When CuC3N10H5 (P21/c, Z = 4, 298 K, diffraction) is measured, the volume of the unit cell is 810.3 Å³, or 10.66 Å³ per atom.
When Li2H4C5O7 (C2/c, Z = 4, 293 K, diffraction) is measured, the volume of the unit cell is 722.8 Å³, or 10.04 Å³ per atom.
Researchers measured BaFe4Sb12 (filled skutterudite, Im-3, 34 atoms per cell) and found that its volume of the unit cell is 779.2 Å³, or 22.92 Å³ per atom.
Researchers measured SbSeI (Pnma, Z = 4, diffraction) and found that its volume of the unit cell is 373.8 Å³, or 31.15 Å³ per atom.
Researchers measured HoMo6S8 (rhombohedral, R-3, Z = 3, hexagonal axes) and found that its volume of the unit cell is 804 Å³, or 17.87 Å³ per atom.
Researchers measured Sr4Al6SO16 (I-43m, Z = 2, diffraction) and found that its volume of the unit cell is 830.6 Å³, or 15.38 Å³ per atom.
When Sc2Cu2Ge4O13 (P21/m, 42 atoms per cell, diffraction) is measured, the volume of the unit cell is 521.7 Å³, or 12.42 Å³ per atom.
Researchers measured ZnCu2SnSe4 (I-42m, 16 atoms per cell, diffraction) and found that its volume of the unit cell is 366.8 Å³, or 22.93 Å³ per atom.
When La (α, P63/mmc, 4 atoms per cell, 293 K) is measured, the volume of the unit cell is 148.7 Å³, or 37.17 Å³ per atom.
Researchers measured H5C2SN (P21/c, Z = 8, 100 K, diffraction) and found that its volume of the unit cell is 756.9 Å³, or 10.51 Å³ per atom.
Researchers measured SiPt (Pnma, 8 atoms per cell, diffraction) and found that its volume of the unit cell is 118.3 Å³, or 14.79 Å³ per atom.
Researchers measured CaPo (Fm-3m, 8 atoms per cell) and found that its volume of the unit cell is 275.9 Å³, or 34.49 Å³ per atom.
Researchers measured FeHO2 (Pnma, Z = 4, 273 K, diffraction) and found that its volume of the unit cell is 138.1 Å³, or 8.63 Å³ per atom.
When Nd (hexagonal ABAC, P63/mmc, 4 atoms per cell, 293 K) is measured, the volume of the unit cell is 136.8 Å³, or 34.19 Å³ per atom.
Researchers measured PuO2 (fluorite, Fm-3m, 12 atoms per cell, ceramic, X-ray diffraction) and found that its volume of the unit cell is 157.1 Å³, or 13.09 Å³ per atom.
When LiTaO3 (R3c, hexagonal axes, Z = 6, single crystal, 298 K, near-stoichiometric composition) is measured, the volume of the unit cell is 316.5 Å³, or 10.55 Å³ per atom.
Researchers measured AsH17C6N2O5 (P-1, Z = 2, 120 K, diffraction) and found that its volume of the unit cell is 520.7 Å³, or 8.40 Å³ per atom.
Researchers measured ThRu4B4 (LuRu4B4 type, I41/acd, Z = 8) and found that its volume of the unit cell is 860.9 Å³, or 11.96 Å³ per atom.
When C5H4BF2N2 (C2/m, 56 atoms per cell, 100 K, diffraction) is measured, the volume of the unit cell is 548.6 Å³, or 9.80 Å³ per atom.
When NdHg (A2, ordered as B2, Pm-3m, Z = 1) is measured, the volume of the unit cell is 53.58 Å³, or 26.79 Å³ per atom.
When CH3N5O4 (P212121, 52 atoms per cell, 293 K, diffraction) is measured, the volume of the unit cell is 525.5 Å³, or 10.11 Å³ per atom.
When RbErO2 (α-NaFeO2 type, R-3m, hexagonal axes, Z = 3) is measured, the volume of the unit cell is 200 Å³, or 16.66 Å³ per atom.
Researchers measured TbSb (NaCl type, Fm-3m, Z = 4) and found that its volume of the unit cell is 235.8 Å³, or 29.47 Å³ per atom.
Researchers measured PtMnGa (C1_b half-Heusler, F-43m, Z = 4, 298 K) and found that its volume of the unit cell is 232.6 Å³, or 19.38 Å³ per atom.
When H3C3BrO2 (Cmc21, 36 atoms per cell, 291 K, diffraction) is measured, the volume of the unit cell is 453.6 Å³, or 12.60 Å³ per atom.
When Ba5Al2In2IrClO13 (P63/mmc, Z = 2, diffraction) is measured, the volume of the unit cell is 746.5 Å³, or 15.55 Å³ per atom.
When Ba17Al3O7 (P42/ncm, 108 atoms per cell, diffraction) is measured, the volume of the unit cell is 4136 Å³, or 38.30 Å³ per atom.
When LaOFeAs (tetragonal ZrCuSiAs-type, P4/nmm, Z = 2, 300 K, neutron powder diffraction) is measured, the volume of the unit cell is 142 Å³, or 17.76 Å³ per atom.
Researchers measured MgSiO3 (majorite, tetragonal garnet, I41/a, Z = 32, single crystal, X-ray diffraction) and found that its volume of the unit cell is 1518 Å³, or 9.49 Å³ per atom.
Researchers measured CuMgAs (Cu2Sb type, P4/nmm, Z = 2) and found that its volume of the unit cell is 97.7 Å³, or 16.28 Å³ per atom.
Researchers measured NiSe (hexagonal NiAs type, P63/mmc, Z = 2, 293 K, powder X-ray diffraction) and found that its volume of the unit cell is 62.18 Å³, or 15.55 Å³ per atom.
When C6H6O2N3Cl3 (P21/c, 80 atoms per cell, 298 K, diffraction) is measured, the volume of the unit cell is 1024 Å³, or 12.80 Å³ per atom.